Computed values

Li3GdSb2 (P-3m1)
functional: r²SCAN
convex hull distance ΔE_hull: 0.0 meV atom⁻¹
atomisation energy per atom: 3.27 eV per atom
volumetric mass density: 5.39 g/cm³
energy of formation including the spin-orbit interaction: -0.964 eV per atom

Bi3ScS6 (R-3, no. 148)
functional: r²SCAN+rVV10
convex hull distance ΔE_hull: 62 meV atom⁻¹
atomisation energy per atom: 3.86 eV per atom
volumetric mass density: 5.51 g/cm³
energy of formation including the spin-orbit interaction: -0.731 eV per atom

La2AgBiS5 (Pnma, no. 62)
functional: r²SCAN
convex hull distance ΔE_hull: 0.0 meV atom⁻¹
atomisation energy per atom: 4.65 eV per atom
volumetric mass density: 5.82 g/cm³
energy of formation including the spin-orbit interaction: -1.520 eV per atom

GdTbZn2As2O2 (P4mm, no. 99)
functional: r²SCAN
remark: 4f levels left out
convex hull distance ΔE_hull: 0.0 meV atom⁻¹
volumetric mass density: 7.50 g/cm³
total magnetic moment without the Tb 4f contribution: 0.00 μB per formula unit

Ba3TiNb4O15 (Pc, no. 7)
functional: r²SCAN
convex hull distance ΔE_hull: 15 meV atom⁻¹
atomisation energy per atom: 6.61 eV per atom
volumetric mass density: 5.58 g/cm³

c-boron phosphide
functional: r²SCAN
convex hull distance ΔE_hull: 0.0 meV atom⁻¹
atomisation energy per atom: 5.27 eV per atom
volumetric mass density: 2.97 g/cm³
observed: cohesive energy 5.14 eV per atom (with the zero-point energy taken out), density 2.9 g/cm³

Tl2PbNpCl8 (P2/m)
functional: r²SCAN+U
convex hull distance ΔE_hull: 62 meV atom⁻¹
volumetric mass density: 4.50 g/cm³

ZnIn3AsTe4 (P1, no. 1)
functional: r²SCAN+rVV10
convex hull distance ΔE_hull: 1 meV atom⁻¹
atomisation energy per atom: 2.97 eV per atom
volumetric mass density: 5.70 g/cm³
energy of formation including the spin-orbit interaction: -0.442 eV per atom